DFT results

Q: What does r2SCAN give for Al3Rh4Cr [Pmmm]?
A: The resistivity times mean free path along worst axis is 28.1 ×10⁻¹⁶ Ω m².

Q: What does r2SCAN give for ScFeSi2 [Cmce]?
A: The magnetisation is 0.009 T and the spin polarisation at Fermi level is -11 %.

Q: What does r2SCAN+SOC give for ScAgBaSeS2 [Cmcm]?
A: The valence spin splitting is 0.00 meV, the valence spin splitting coefficient α is 0.00 eV Å, the conduction spin splitting is 0.00 meV and the conduction spin splitting coefficient α is 0.00 eV Å.

Task: estimate the r2SCAN result for Y3Al3Cr2O12 [Ia-3d].
Answer: formation energy -3.35 eV/atom

Task: estimate the PBEsol result for ordered Al1.5In0.5S3 [Cm] (+3% biaxial strain in the (001) plane).
Answer: lowest optical phonon at the zone centre (negative if imaginary) 61.97 cm⁻¹, mean electronic relative permittivity 4.429 and long-wavelength refractive index (mean over directions) 2.105

Task: estimate the r2SCAN result for AlSc3C4 [Immm].
Answer: plasma frequency 3.24 eV, rms Fermi velocity 4.67 ×10⁵ m/s, resistivity times mean free path 23.0 ×10⁻¹⁶ Ω m², lowest plasma frequency 3.01 eV, highest plasma frequency 3.60 eV and resistivity times mean free path along best axis 19.4 ×10⁻¹⁶ Ω m²

Task: estimate the r2SCAN result for Ag2LaBa [P4/mmm].
Answer: shear modulus 13.8 GPa, Young's modulus 36.6 GPa, Poisson ratio 0.33, density 6.62 g/cm³, hydrostatic bulk modulus 35.7 GPa and universal anisotropy index 0.22

Task: estimate the r2SCAN+U+rVV10 result for GaMnBrCl4 [C2/m].
Answer: mean Bader charge (Mn) 1.39 e, mean Bader charge (Ga) 1.65 e, mean Bader charge (Br) -0.62 e and mean Bader charge (Cl) -0.61 e

Q: What does r2SCAN+U and HSE06 give for AlNiZnO4 [C2/c]?
A: The strongest infrared line is 561 cm-1, the strongest infrared line's intensity is 713 km/mol, the total infrared intensity is 3927 km/mol and the highest polar longitudinal frequency is 749 cm-1.

Task: estimate the r2SCAN result for CuRh6Nb5 [Immm].
Answer: nearest neighbours (Rh–Cu) 2.65 Å, nearest neighbours (Nb–Rh) 2.66 Å and nearest neighbours (Nb–Nb) 2.72 Å

Q: What does r2SCAN give for ferroelectric Nb2Bi2PbO9?
A: The elastic constant (C44) is 17.5 GPa, the elastic constant (C55) is 56.7 GPa and the elastic constant (C66) is 54.9 GPa.

Task: estimate the rVV10 result for Al4MgSr [P6/mmm] (-1% uniaxial strain along [11-20]).
Answer: density of states within about 0.2 eV of the Fermi level 0.511 states/eV per atom

Task: estimate the r2SCAN result for ε-Cu3Sn [Pmmn] (at 300 K).
Answer: frequency below which heat is carried (50%) 56 cm-1 and frequency below which heat is carried (90%) 150 cm-1

Task: estimate the PBEsol result for TiCu4Te4 [I-42m].
Answer: elastic constant C33 99.92 GPa, elastic constant C44 33.45 GPa, Poisson's ratio (Hill average) 0.302, longitudinal speed of sound in a polycrystal 3.960 km/s, transverse speed of sound in a polycrystal 2.108 km/s and elastic Debye temperature 246.8 K

Q: What does r2SCAN give for Rh3NiCa2Sb4 [P-4m2]?
A: The permittivity at 633 nm (ε1) is -3.5 and the permittivity at 633 nm (ε2) is 9.3.

Q: What does OFR2 give for In5Hf2Lu [Cmmm] (remark: doubtful: it includes the strain energy of another functional's geometry)?
A: The formation energy is -0.20 eV/atom.

Q: What does r2SCAN give for InPtPdY [P-3m1]?
A: The volume is 20.2 Å³/atom.

Task: estimate the r2SCAN result for the (11-20) surface plane of AlV2C [R3m] (7.2 Å film).
Answer: mean distance to the nearest neighbour 2.115 Å, distance between the film's outermost nuclei 5.886 Å and shortest distance between two atoms 1.897 Å

Q: What does r2SCAN shifted to the HSE06 gap give for NbYSrBaO6 [P222]?
A: The refractive index at 589 nm (along a) is 2.08, the refractive index at 589 nm (along b) is 2.08 and the refractive index at 589 nm (along c) is 2.07.

Task: estimate the r2SCAN result for TlAuAg2Mg2Sc2 [P-4m2].
Answer: wavelength (dip in reflectance) 540 nm and reflectance (dip in reflectance) 40 %

Q: What does HSE06+SOC give for electrons in C26H32N4O8Zn [P-1]?
A: The highest power factor over relaxation time (300 K) is 7.2 ×10¹⁰ W/(m K² s), the highest power factor over relaxation time (600 K) is 11 ×10¹⁰ W/(m K² s) and the highest power factor over relaxation time (900 K) is 11 ×10¹⁰ W/(m K² s).

Task: estimate the r2SCAN+rVV10 result for CeNaTeS [R3m].
Answer: largest spin moment within a sphere 1.01 μB

Task: estimate the r2SCAN+rVV10 result for ZnSiAs2(110) [I-42d] grown on CuAlSe2(110) [I-42d] (remark: not checked against measurements).
Answer: valence offset (film less substrate) 0.18 eV and conduction offset (film less substrate) -0.02 eV

Task: estimate the r2SCAN result for Ga3Cu4Mg2 [Cmce].
Answer: formation energy -0.16 eV/atom

Task: estimate the HSE06+D3 result for C6H18N8O6S2 [P-1] (-1.2% biaxial strain in the (001) plane).
Answer: volume 9.0 Å³/atom
When unstrained C6H18N8O6S2 (P-1) is measured, the volume is 9.19 Å³/atom (100 K, diffraction).

Task: estimate the r2SCAN+rVV10 result for VAu3Te4 [P-43m].
Answer: electrons per atom (filled shells, Au 5d) 9.6, band centre from the valence band top (filled shells, Au 5d) -4.76 eV, electrons per atom (filled shells, V 3d) 3.9, band centre from the valence band top (filled shells, V 3d) -1.85 eV, electrons per atom (filled shells, Te 5s) 1.9 and band centre from the valence band top (filled shells, Te 5s) -11.81 eV

Task: estimate the r2SCAN+U result for RuCoLaBaO6 [P2_1].
Answer: calculated band gap 1.24 eV

Task: estimate the anisotropic Eliashberg theory in r2SCAN result for YC [C2/m].
Answer: superconducting temperature by anisotropic Eliashberg theory in r2SCAN, with any correction for spin-orbit coupling 4.1 K

Q: What does r2SCAN+rVV10 give for PuRbTeCl2 [Cmcm]?
A: The site moments (Pu) is 4.69 μB and the site moments (Te) is -0.11 μB.

Task: estimate the PBEsol result for AuLi4Br5 [R3m] (remark: doubtful).
Answer: mean electronic relative permittivity 3.611 and long-wavelength refractive index (mean over directions) 1.900

Task: estimate the r2SCAN+SOC result for hole transport in cubic SnSrO3 [Pm-3m].
Answer: Seebeck coefficient at 300 K (doping 1e+18 per cm³) 719 μV/K, Seebeck coefficient at 300 K (doping 1e+19 per cm³) 521 μV/K, Seebeck coefficient at 300 K (doping 1e+20 per cm³) 325 μV/K and Seebeck coefficient at 300 K (doping 1e+21 per cm³) 146 μV/K

Q: What does r2SCAN give for LaSiP [Cmcm]?
A: The interband ε2 (3 eV) is 12 and the interband ε2 (5 eV) is 9.8.